{"formula": "HfTiNi", "sg": "Fmmm, no. 69", "xc": "DFT-r2SCAN", "density [g/cm³]": 9.74, "energy above competing phases [meV/atom]": 70, "cohesive energy [eV/atom]": 5.50, "states at Fermi level [per eV per atom]": 0.94}
{"formula": "Na5CuO2Te", "sg": "P4/mmm, no. 123", "xc": "DFT-PBEsol", "volume [Å³ per atom]": 20.4}
{"formula": "Mn3Fe2CrO8", "sg": "R3m, no. 160", "xc": "r2SCAN+U", "energy of formation [eV per atom]": -1.87}
{"formula": "SmN (samarium(III) nitride)", "sg": "Fm-3m, no. 225", "xc": "DFT-PBE", "remark": "4f levels left out", "computed band gap [eV]": 0.00, "measured": "SmN (Fm-3m): optical gap = 1.3 eV (give or take 0.1, at an unstated temperature, by optical reflection and transmission, on a polycrystalline film)"}
{"formula": "TiSTe", "sg": "P3m1, no. 156", "case": "nanosheet, 2L", "xc": "rVV10", "cleavage energy [J/m²]": 0.43}
{"formula": "Ir (iridium)", "case": "under 4 GPa", "xc": "DFT-PBEsol", "bulk modulus [GPa]": 410, "measured": "Ir (fcc, Fm-3m) at ambient pressure: bulk modulus = 360 GPa (300 K, synchrotron powder XRD in diamond-anvil cell)"}
{"formula": "Ti3InN", "sg": "Pm-3m", "xc": "DFT-r2SCAN", "largest atomic moment [μB]": 0.39, "magnetisation [T]": 0.00, "size of the spin polarisation at Fermi level [%]": 0.0, "lead of parallel spins over the best other order [meV per magnetic atom]": -16}
{"formula": "CsAuO", "sg": "I4/mmm, no. 139", "xc": "DFT-r2SCAN", "density [g/cm³]": 7.09, "energy above competing phases [meV/atom]": -81, "cohesive energy [eV/atom]": 3.26, "measured": "CsAuO (tetragonal, KAgO type, I-4): density = 7.26 g/cm³ (directly measured density)"}
{"formula": "Cu3V2F12", "sg": "P-1, no. 2", "xc": "r2SCAN+U", "density [g/cm³]": 4.34, "states at Fermi level [per eV per atom]": 0.174}
{"formula": "LaSbO2Cl2", "sg": "Cm, no. 8", "xc": "DFT-HSE06", "computed band gap [eV]": 3.84}
{"formula": "ZnO (zinc monoxide)", "sg": "F-43m, no. 216", "case": "ε_[110] = -1.2%, uniaxial", "xc": "DFT-r2SCAN", "mean electron mass [electron masses]": 0.18, "measured": "unstrained ZnO (P63mc): electron mass = 0.26 m_e (average over directions if wurtzite)"}
{"formula": "LaAlGe (lanthanum aluminum germanide)", "sg": "I41md, no. 109", "xc": "PBE+D3(BJ)", "remark": "doubtful", "density of states within about 0.2 eV of the Fermi level [states/eV per atom]": 0.195}
{"formula": "Cr2O3(AsO4)", "sg": "P1, no. 1", "xc": "r2SCAN+U", "energy of formation [eV per atom]": -1.69}
{"formula": "D022 niobium trialuminide", "xc": "DFT-PBEsol", "density [g/cm³]": 4.611, "mean distance to the nearest neighbour [Å]": 2.703, "lattice constant a [Å]": 3.823, "lattice constant c [Å]": 8.566, "mean distance from the Al site to its 12 nearest neighbours [Å]": 2.815, "measured": "a = 3.844, c = 8.605 Å (D022); NbAl3 (tetragonal, I4/mmm): density = 4.46 g/cm³ (theoretical density)"}
{"formula": "ZnBe4O5", "sg": "Cmc21", "xc": "DFT-r2SCAN", "net moment [μB per atom]": 0.00}
{"formula": "NaPt3B2", "sg": "P6/mmm, no. 191", "xc": "DFT-r2SCAN", "share of sunlight that a flat surface absorbs [%]": 41, "plasmonic quality −ε1/ε2 at 633 nm": 0.14, "reflectance at 633 nm [%]": 56, "transmittance of daylight through a film 10 nm thick [%]": 28, "contrast of the reflectance between polarisations at 633 nm [points]": 19}
{"formula": "CsAgO", "sg": "I4/mmm", "xc": "r2SCAN+rVV10", "density [g/cm³]": 5.42, "cohesive energy [eV/atom]": 3.15, "measured": "CsAgO (KAgO type, I-4): density = 5.1 g/cm³ (directly measured density)"}
{"formula": "IrPSe", "sg": "Pmn21", "xc": "DFT-HSE06", "computed least direct gap [eV]": 2.62}
{"formula": "CsScS2", "sg": "I-42d", "xc": "r2SCAN+rVV10", "computed band gap [eV]": 3.21}
{"formula": "GaBrCl2", "sg": "C2/m, no. 12", "xc": "DFT-HSE06", "computed band gap [eV]": 5.09}
{"formula": "GaMoO3", "sg": "R-3", "xc": "r2SCAN+U+rVV10", "density [g/cm³]": 6.61, "energy above competing phases [meV/atom]": 11}
{"formula": "NaI (sodium iodide)", "sg": "Fm-3m, no. 225", "xc": "DFT-PBEsol", "bulk modulus [GPa]": 17, "measured": "bulk modulus = 14.87 GPa (298 K, isothermal)"}
{"formula": "ThAl2C2", "sg": "P-3m1", "xc": "vdW-DF3-opt2", "density [g/cm³]": 7.57, "energy above competing phases [meV/atom]": 11, "states at Fermi level [per eV per atom]": 0.24}
{"formula": "Tl2CO3 (dithallium carbonate)", "sg": "R32, no. 155", "xc": "DFT-r2SCAN", "volume [Å³ per atom]": 21.3}
{"formula": "Cu2ZnSiSe4", "sg": "Pc", "xc": "r2SCAN+rVV10", "remark": "without LO-TO splitting", "top optical phonon [cm⁻¹]": 413}
{"formula": "Gd2FeB6", "sg": "Pmma, no. 51", "xc": "DFT-PBE", "density [g/cm³]": 7.61, "cohesive energy [eV/atom]": 6.05, "states at Fermi level [per eV per atom]": 0.09}
{"formula": "MgPd2Al", "sg": "Fm-3m, no. 225", "xc": "DFT-PBEsol", "energy of formation [eV per atom]": -0.82}
{"formula": "Zr2CdZn", "sg": "Fm-3m", "xc": "DFT-r2SCAN", "energy of formation [eV per atom]": -0.18}
{"formula": "SrPtP2", "sg": "Cmcm, no. 63", "xc": "DFT-r2SCAN", "volume [Å³ per atom]": 21.2}
{"formula": "MnIn2GaO6", "sg": "P-6m2", "xc": "DFT-r2SCAN", "density [g/cm³]": 6.49, "energy above competing phases [meV/atom]": 4, "cohesive energy [eV/atom]": 4.76}
{"formula": "cubic BAs", "sg": "F-43m", "case": "-0.8% biaxial strain in the (111) plane", "xc": "GW (G0W0 from PBE)", "computed smallest direct gap [eV]": 3.990, "measured": "unstrained BAs (F-43m): smallest direct gap = 4.12 eV (298 K, ellipsometry)"}
{"formula": "ordered W0.5Mo0.5F3", "sg": "P4/mmm, no. 123", "case": "transition: Néel", "xc": "r2SCAN+U fit to orders, Monte Carlo", "Néel temperature by the fit to orders [K]": 291}